Calculated properties

r2SCAN meta-GGA gives rhombohedral Sc5Zr3N8 (R-3m) a shear modulus of 173 GPa and a tensile modulus of 416 GPa.
r2SCAN meta-GGA gives monoclinic Nd2O2(O2) (C2/m) a shear modulus of 59.5 GPa, a tensile modulus of 157 GPa, a Poisson ratio (ν) of 0.32, a crystal density of 6.69 g/cc, a bulk modulus (K) of 141 GPa and a universal anisotropy index (5G_V/GR + KV/KR − 6) of 0.46.
r²SCAN+U predicts that rhombohedral Zn2CoWO6 (R3) has a shear modulus of 66.3 GPa, a tensile modulus of 175 GPa, a Poisson ratio (ν) of 0.32, a crystal density of 7.26 g/cc, a bulk modulus (K) of 162 GPa and a universal anisotropy index (5G_V/GR + KV/KR − 6) of 0.19.
r2SCAN meta-GGA predicts that monoclinic CuAuTeSe3 (P2_1/m) has a shear modulus of 21.5 GPa, a tensile modulus of 53.5 GPa, a Poisson ratio (ν) of 0.24, a crystal density of 7.06 g/cc, a bulk modulus (K) of 28.8 GPa and a universal anisotropy index (5G_V/GR + KV/KR − 6) of 2.3.
r²SCAN+U gives triclinic Ti7V8SiO28 (P1) a shear modulus of 52 GPa and a tensile modulus of 139 GPa.
r²SCAN+U gives monoclinic TlMn2S4 (P2/m) a shear modulus of 16 GPa and a tensile modulus of 41 GPa.
r²SCAN+rVV10 gives CuGaZrTe3 (P21/m) a shear modulus of 19.8 GPa, a tensile modulus of 50.2 GPa, a Poisson ratio (ν) of 0.27, a crystal density of 6.34 g/cc, a bulk modulus (K) of 35.6 GPa and a universal anisotropy index (5G_V/GR + KV/KR − 6) of 1.4.
r2SCAN meta-GGA gives V2Pt9Zn (P4/mmm) a shear modulus of 103 GPa, a tensile modulus of 271 GPa, a Poisson ratio (ν) of 0.32, a crystal density of 18 g/cc, a bulk modulus (K) of 249 GPa and a universal anisotropy index (5G_V/GR + KV/KR − 6) of 0.18.
r2SCAN meta-GGA gives Na8SnSi6O18 (R-3m) a shear modulus of 58.5 GPa, a tensile modulus of 150 GPa, a Poisson ratio (ν) of 0.28, a crystal density of 3.18 g/cc, a bulk modulus (K) of 113 GPa and a universal anisotropy index (5G_V/GR + KV/KR − 6) of 0.10.
r²SCAN+rVV10 gives rhombohedral Ta3WSeS7 (R3m) a shear modulus of 34.5 GPa, a tensile modulus of 85.6 GPa, a Poisson ratio (ν) of 0.24, a crystal density of 7.31 g/cc, a bulk modulus (K) of 40.0 GPa and a universal anisotropy index (5G_V/GR + KV/KR − 6) of 5.4.
r²SCAN+rVV10 predicts that Ba4NTe2 (I4/mmm) has a shear modulus of 12.6 GPa, a tensile modulus of 33.7 GPa, a Poisson ratio (ν) of 0.34, a crystal density of 5.34 g/cc, a bulk modulus (K) of 34.7 GPa and a universal anisotropy index (5G_V/GR + KV/KR − 6) of 2.9.
r²SCAN+U gives BaGa3Cr9O19 (P63mc) a shear modulus of 95.5 GPa, a tensile modulus of 245 GPa, a Poisson ratio (ν) of 0.28, a crystal density of 5.54 g/cc, a bulk modulus (K) of 181 GPa and a universal anisotropy index (5G_V/GR + KV/KR − 6) of 0.19.
r²SCAN+rVV10 gives triclinic (H3O)Na3(UO2)2(SeO3)4·H2O (P-1) a shear modulus of 15.8 GPa, a tensile modulus of 40.6 GPa, a Poisson ratio (ν) of 0.29, a crystal density of 4.53 g/cc, a bulk modulus (K) of 30.4 GPa and a universal anisotropy index (5G_V/GR + KV/KR − 6) of 1.3.
r2SCAN meta-GGA predicts that monoclinic ZnBe3Te4 (C2) has a shear modulus of 37 GPa and a tensile modulus of 92 GPa.
r2SCAN meta-GGA gives Ti4AlC2S (P-6m2) a shear modulus of 133 GPa, a tensile modulus of 314 GPa, a Poisson ratio (ν) of 0.18, a crystal density of 4.32 g/cc, a bulk modulus (K) of 162 GPa and a universal anisotropy index (5G_V/GR + KV/KR − 6) of 0.01.
In the lab, TiTe2 (P-3m1) shows a density of 6.34 g/cm³ (hexagonal) and a bulk modulus of 28.6 GPa (1T, CdI2-type trigonal, powder, high-pressure synchrotron XRD). r²SCAN+rVV10 predicts that 1T-TiTe2 has a shear modulus of 20.5 GPa, a tensile modulus of 50.3 GPa, a Poisson ratio (ν) of 0.23, a crystal density of 6.14 g/cc, a bulk modulus (K) of 27.5 GPa and a universal anisotropy index (5G_V/GR + KV/KR − 6) of 1.4.